Computed values

Calculations on germanium dioxide (space group I-42d) with r2SCAN shifted to the HSE06 gap yield a refractive index at 589 nm (across c) of 1.62 and a refractive index at 589 nm (along c) of 1.59. In the lab, GeO2 (P3121) shows a refractive index of 1.735 (at 589 nm, along c, polarizing microscope). In the lab, GeO2 (α-quartz type, P3121) shows a refractive index of 1.695 (in the basal plane).